First-principles data

crystal, space group, case, theory, remark, result, measured
P4/mmm TiAlN2(001) [rock salt (100)] on Pnma K2SO4(001), -, -, r2SCAN+rVV10 with HSE06 band edges, this method failed a lab check: a barrier's change between two metals on one substrate, n-type barrier height 1.35 eV; p-type barrier height 6.24 eV, -
CsCdScO3 (cesium cadmium scandium oxide), "Cmcm, No. 63", -, r2SCAN, -, electron effective mass for density of states calculations 0.48 m0; conduction band effective density of states Nc at room temperature 8.3e+18 cm⁻³; splitting between the lowest and second-lowest conduction bands 1.92 eV; valence-band hole effective mass 1.6 m0; density of states effective mass of holes 5.0 m0; hole effective density of states (Nv) at room temperature 2.8e+20 cm⁻³, -
Cd1 Pb4 S2 Se3, "Imm2, No. 44", same cell size and shape as CdHg4S2Se3, r2SCAN, -, lowest zone-centre optic mode frequency (negative when imaginary) -109.3 cm^-1, -
orthorhombic CaZrO3(010) on top of tetragonal BaSrTi2O6(110) [perovskite (100)], -, -, r2SCAN+rVV10, -, work of separation W_sep 3.02 J/m2; shortest distance across the interface 1.91 Å; interface dipole potential step ΔV -2.10 eV, -
SrGaAlTe4 (strontium gallium aluminum telluride), "P4/nbm, No. 125", "(100) slab, 2 Te termination above SrGaAl", r2SCAN+rVV10, -, surface energy σ 0.33 J/m2, -
C3H7N2NaO5, "P2_12_12_1, No. 19", -, r2SCAN+rVV10, -, energy above the convex hull 318 meV/atom; atomisation energy per atom 4.25 eV atom⁻¹; calculated density 1.82 g/cc, -
Rb3 S2 Se1, "P321, No. 150", -, r2SCAN+rVV10, -, ΔHf -1.10 eV atom⁻¹, -
Cs1 Hf8 Sb4 Te8, "P-6m2, No. 187", -, r2SCAN+rVV10, -, net magnetization 0.00 Bohr magnetons per atom, -
rhodochrosite (MnCO3), R-3c, -, r2SCAN+U, -, Mn-site Vzz -1.33 ×10²¹ V/m²; asymmetry parameter of the electric field gradient at Mn 0.00; magnitude of e²qQ/h at the Mn site 10.6 MHz; position of the highest-frequency peak in the manganese NQR spectrum 3.18 MHz; C-site Vzz 2.91 ×10²¹ V/m²; asymmetry parameter of the electric field gradient at C 0.00, -
C40 TiSi2, -, uniaxially strained by +1.5% along [1-100], r2SCAN, -, volume 14.1 A^3/atom, unstrained TiSi2 (Fddd): volume 14.14 Å³/atom (diffraction)
Au-Zn-Ga compound AuZn4Ga, "Imma, No. 74", -, r2SCAN, -, interband imaginary permittivity ε″ at 0.5 eV 133; interband imaginary permittivity ε″ at 0.75 eV 80; interband imaginary permittivity ε″ at 1 eV 61; interband imaginary permittivity ε″ at 1.25 eV 33; interband imaginary permittivity ε″ at 1.5 eV 25; interband imaginary permittivity ε″ at 2 eV 32, -
Br3 Cl4 Cs3 Sn2, "Immm, No. 71", -, r2SCAN+rVV10, -, electron effective mass for density of states calculations 0.82 m0; conduction band effective density of states Nc at room temperature 1.9e+19 cm⁻³; splitting between the lowest and second-lowest conduction bands 0.19 eV; valence-band hole effective mass 0.17 m0; density of states effective mass of holes 0.47 m0; hole effective density of states (Nv) at room temperature 8.2e+18 cm⁻³, -
Zr2VAg, P4/mmm, -, r2SCAN, -, "bare intraband plasma frequency ħω_p 3.23 eV; minimum principal-axis bare plasma energy ħω_p,min 2.48 eV; lowest volume plasmon energy Ep 13.10 eV; −ε1/ε2 at 633 nm 0.03; solar energy absorption of an opaque layer 44 %; T_vis of a 10 nm film 24 %", -
BaSr2F8 (barium strontium fluoride), "Immm, No. 71", -, r2SCAN, -, density of states at the Fermi level 0.63 per eV per atom, -
Ag-Zn-Al compound AgZnAl2, "C2/m, No. 12", -, r2SCAN, -, Al-site Vzz -0.83 ×10²¹ V/m²; asymmetry parameter of the electric field gradient at Al 0.42; magnitude of e²qQ/h at the Al site 2.96 MHz; position of the highest-frequency peak in the aluminum NQR spectrum 0.860 MHz, -
Hf3 Se5 Te3 Ti1, "P3m1, No. 156", P = 8 GPa, r2SCAN+rVV10, -, lowest zone-centre optic mode frequency (negative when imaginary) 26.98 cm^-1, -
TaSiSe, P4/nmm, -, r2SCAN+rVV10, -, wavelength at the reflectance minimum 540 nm; reflectivity at the dip 35 %, -
chalcopyrite ZnSiP2, "I-42d, No. 122", -, r2SCAN, -, calculated density 3.42 g/cc; energy relative to competing phases -159 meV/atom, density 3.39 g/cm³ (X-ray)
Hf2HgI2Br2, C2/m, -, r2SCAN, -, volume 32.5 A^3/atom, -
In5N2P2As, R3m, -, MACE-MPA-0 (machine-learned potential), -, Voigt–Reuss–Hill shear modulus 25.96 GPa; E_VRH 69.24 GPa; elastic modulus C11 110.5 GPa; elastic modulus C12 48.77 GPa; elastic modulus C13 46.63 GPa; elastic modulus C33 120.0 GPa, -
half-Heusler ScPdSb, -, vacant Sc site (Va(Sc)), HSE06, -, (-/0) acceptor level above the valence band 0.02 eV; (-/0) acceptor level below the conduction band 0.45 eV; (2-/-) double acceptor level above the valence band 0.08 eV; (2-/-) double acceptor level below the conduction band 0.39 eV; (3-/2-) triple acceptor level above the valence band 0.18 eV; (3-/2-) triple acceptor level below the conduction band 0.29 eV, -
B2 N1 P1, "P-4m2, No. 115", P = 6 GPa, PET-OMAD-S (machine-learned potential), -, volume 8.3 A^3/atom, -
Ca1 O6 Ru1 Sr1 Y1, "Pc, No. 7", -, r2SCAN, -, energy above the convex hull 17 meV/atom; atomisation energy per atom 5.86 eV atom⁻¹; calculated density 5.20 g/cc, -
Ga4AsSb3, Cm, "Al substituting for Ga (site 2 of 6), 3.12% Al", HSE06, -, theoretical largest energy gap near the Fermi level 0.713 eV; theoretical HOMO-LUMO gap 0.713 eV, "undoped GaAs0.25Sb0.75 (alloy, F-43m): band gap 0.68 eV (polycrystal, 300 K, optical)"